First-principles data

Crystal	Space group	Case	measured	Method	Remark	Result
monoclinic Au$_{4}$Zn$_{5}$Al	C2/m, No. 12	-	-	r²SCAN	-	bare Drude plasma energy 7.78 eV; minimum unscreened plasma energy over polarizations 6.89 eV; lowest plasmon energy 11.73 eV; localised surface plasmon Q factor (−ε$_{1}$/ε$_{2}$) for 633 nm light 1.2; solar absorptance of an opaque sample 19 %; light transmittance τ$_{v}$ of a 10 nm layer 20 %
(100) monoclinic K$_{5}$InSe$_{4}$ surface	P2$_{1}$/m, No. 11	-	-	r2SCAN+rVV10	-	surface energy 0.3 J m⁻²
orthorhombic TbCoO$_{3}$	-	for T = 600 K	-	r2SCAN+U	-	lattice thermal conductivity κ$_{L}$ in the a direction 4.5 W/(m K); lattice thermal conductivity along the b axis 4.7 W/(m K); κ$_{lat}$ (c axis) 4.7 W/(m K)
ScCo3Si2	P6/mmm	-	-	r²SCAN	-	theoretical energy gap 0.0 eV
monoclinic ordered Sn$_{0.5}$Ge$_{0.1}$Si$_{0.4}$	Cm, No. 8	neutral Ge on the Si site (next to 4 Sn), 30-atom supercell, referenced to the pure elements	-	r²SCAN	-	formation enthalpy -0.2 eV
orthorhombic Sr$_{2}$Pt$_{3}$In$_{5}$	Cmc2$_{1}$, No. 36	-	-	r²SCAN	-	Fermi-level DOS projected onto Sr 4d orbitals (per eV per Sr atom) 0.43; Fermi-level DOS projected onto Pt 5d orbitals (per eV per Pt atom) 0.27; Fermi-level DOS projected onto In 5s orbitals (per eV per In atom) 0.073; Fermi-level DOS projected onto In 5p orbitals (per eV per In atom) 0.51
Pb2CuNpO8	C2/m	-	-	HSE	-	theoretical energy gap 2.1 eV
orthorhombic TaNiS$_{5}$	Cmcm, No. 63	-	-	r2SCAN+rVV10	-	incompressibility 46 GPa
tetragonal Ba$_{2}$SrMg	P4mm, No. 99	-	-	r²SCAN	-	small-sphere absorption in water over the 400–700 nm range 45 μm²/μm³; small-sphere absorption in water over the 700–1350 nm range 8.3 μm²/μm³
tetragonal Zn$_{3}$Ga$_{2}$Cr$_{12}$S$_{24}$	I$\bar{4}$m2, No. 119	-	-	r²SCAN	-	bulk-to-shear modulus ratio 1.97; longitudinal speed of sound 6.12 km s⁻¹; transverse sound velocity 3.37 km s⁻¹; Debye velocity 3.75 km s⁻¹; θ$_{Debye}$ 425 K; κ$_{L}$,min 1.0 W/(m K)
TlEr2Cu3S5	Cmcm	-	-	r2SCAN shifted to the HSE06 gap	4f levels left out	theoretical absorption edge offset above E$_{g}$ 0.39 eV; direct absorption onset at α = 10 μm⁻¹ 3.11 eV; linear absorption coefficient (direct transitions, 589 nm) 0.00 per μm; theoretical maximum power conversion efficiency of a 0.5 μm thick solar cell from direct absorption 7.3 %
triclinic Mg$_{4}$GaBi$_{2}$	P1, No. 1	-	-	r²SCAN	-	24 component of the elastic stiffness tensor in Voigt notation -3.5 GPa; 25 component of the elastic stiffness tensor in Voigt notation 2.8 GPa; 26 component of the elastic stiffness tensor in Voigt notation 4.9 GPa; 34 component of the elastic stiffness tensor in Voigt notation -2.9 GPa; 35 component of the elastic stiffness tensor in Voigt notation -0.8 GPa; 36 component of the elastic stiffness tensor in Voigt notation 6.6 GPa
orthorhombic SrAuScS$_{3}$	Pnma, No. 62	-	-	r²SCAN	-	electron effective mass for density of states calculations 0.75 mₑ; effective density of states for electrons at T = 300 K 1.6e+19 per cm³; energy separation to the next conduction band 0.27 eV; hole mass 1.0 mₑ; hole density-of-states effective mass 1.6 mₑ; effective density of states at the valence band edge at 300 K 5e+19 per cm³
orthorhombic Y$_{3}$Rh$_{2}$Si$_{3}$	Cmcm, No. 63	isolated P solute atom	-	r²SCAN	it replaces Si; with a chemical potential of -1.31 eV for the replaced atom	solution energy referenced to the solute's elemental chemical potential -2.51 eV
rhombohedral LaCrO₃	-	(101̄0) biaxial strain, ε = +1.5%	unstrained LaCrO3 (R-3c): a = 5.53, c = 13.354 Å (diffraction); unstrained LaCrO3 (perovskite, Pnma): density 6.74 g/cm³	GGA-PBEsol	-	c-axis length 13.32 Å; calculated density 6.934 g/cm^3; average distance from each atom to its closest neighbor 2.045 Å; shortest La–X distance (X in the first shell) 2.406 Å; largest La–ligand distance in the first coordination shell 2.844 Å; perpendicular strain ε$_{⊥}$ along the (10$\bar{1}$0) normal -2.275 %
monoclinic La$_{6}$GeS$_{5}$	C2/m, No. 12	-	-	r2SCAN+rVV10	-	real part ε$_{1}$ of the complex permittivity for 633 nm light 1.0; Im(ε) at 633 nm 5.8
chalcopyrite CuAlTe$_{2}$	-	-	Debye temperature 303 K (chalcopyrite)	r2SCAN+rVV10	-	bulk-to-shear modulus ratio 2.17; longitudinal speed of sound 4.23 km s⁻¹; transverse sound velocity 2.26 km s⁻¹; Debye velocity 2.52 km s⁻¹; θ$_{Debye}$ 250 K; κ$_{L}$,min 0.54 W/(m K)
CaLa3Cu4	P4/mmm	-	-	r²SCAN	-	zz component of the Ca electric-field-gradient tensor in its principal axis system 0.01 ×10²¹ V/m²; zz component of the Cu electric-field-gradient tensor in its principal axis system 0.72 ×10²¹ V/m²; quadrupole asymmetry parameter for copper 0.00; Cu quadrupolar coupling constant C$_{Q}$ (absolute value) 3.85 MHz; highest NQR transition frequency for Cu 1.92 MHz
orthorhombic Mg$_{5}$HfIr$_{6}$	Cmmm, No. 65	-	-	r²SCAN	-	D(E$_{F}$) 0.34 per eV per atom
Pm2TeS2	P-3m1	-	-	r2SCAN+rVV10	4f levels left out	energy above the hull (EAH) 4 meV per atom; calculated density 5.68 g/cm^3; formation energy per atom including spin-orbit coupling -2.182 eV/atom
Ti2Co	I4/mmm	-	Ti2Co (Fd-3m): volume 12.70 Å³/atom (diffraction)	GGA-PBEsol	-	volume per atom 14 Å^3/atom
trigonal Ga$_{2}$Al$_{2}$NP$_{3}$	P3m1, No. 156	-	-	HSE	-	theoretical energy gap 0.9 eV
tetragonal ScCoAs$_{2}$	P4/nmm, No. 129	-	-	r²SCAN	-	plasma energy ħω_p 4.29 eV; √⟨v_F²⟩ 4.57 ×10⁵ m/s; ρ$_{0λ}$ product 13.6 ×10⁻¹⁶ Ω m²; minimum plasma frequency 2.97 eV; highest plasma frequency ω$_{p}$ in any direction 4.82 eV; ρλ along the most favorable axis 11.2 ×10⁻¹⁶ Ω m²
monoclinic CaCrSiO$_{5}$	C2/c, No. 15	-	-	r2SCAN+U	-	bulk-to-shear modulus ratio 1.89; longitudinal speed of sound 8.07 km s⁻¹; transverse sound velocity 4.50 km s⁻¹; Debye velocity 5.01 km s⁻¹; θ$_{Debye}$ 670 K; κ$_{L}$,min 1.9 W/(m K)
tetragonal Ba$_{2}$YAgO$_{4}$	P4/mmm, No. 123	-	-	r²SCAN	-	electron effective mass m* 1.21 mₑ
tetragonal Fr$_{3}$CoBr$_{5}$	I4/mcm, No. 140	-	-	r2SCAN+U+rVV10	-	electron effective mass m* 19.00 mₑ
cubic MgNiIrAl	F$\bar{4}$3m, No. 216	-	-	r²SCAN	metallic, and in good metals electrons carry most of the heat	bulk-to-shear modulus ratio 2.16; longitudinal speed of sound 5.18 km s⁻¹; transverse sound velocity 2.77 km s⁻¹; Debye velocity 3.10 km s⁻¹; θ$_{Debye}$ 389 K; κ$_{L}$,min 1.1 W/(m K)
tetragonal In$_{14}$SnBi	P4/mmm, No. 123	-	-	r²SCAN	-	zz component of the Sn electric-field-gradient tensor in its principal axis system 3.54 ×10²¹ V/m²; quadrupole asymmetry parameter for tin 0.00; zz component of the Bi electric-field-gradient tensor in its principal axis system 8.10 ×10²¹ V/m²; quadrupole asymmetry parameter for bismuth 0.00; Bi quadrupolar coupling constant C$_{Q}$ (absolute value) 82.7 MHz; highest NQR transition frequency for Bi 13.8 MHz
orthorhombic Fe$_{2}$MnGe	Cmcm, No. 63	-	Fe2MnGe (hexagonal DO19, P63/mmc): saturation moment per atom 1.212 μB (5 K, vibrating sample magnetometry)	r²SCAN	-	highest magnetic moment on any atom 3.24 μB; saturation magnetization 1.91 T; modulus of the electron spin polarization P(E$_{F}$) 34 %; E(lowest non-FM order) − E(FM) 31 meV per magnetic atom
Ba2Pt5Ga4	Fmmm	-	-	r²SCAN	-	Ga quadrupolar coupling constant C$_{Q}$ (absolute value) 34.8 MHz; highest NQR transition frequency for Ga 17.9 MHz
Tm3S4	Pmmm	-	-	r2SCAN+rVV10	-	volume per atom 22 Å^3/atom
Ge(TeO3)2	P21/c	(001) surface, ending in O over Te	-	r²SCAN	-	surface energy 0.8 J m⁻²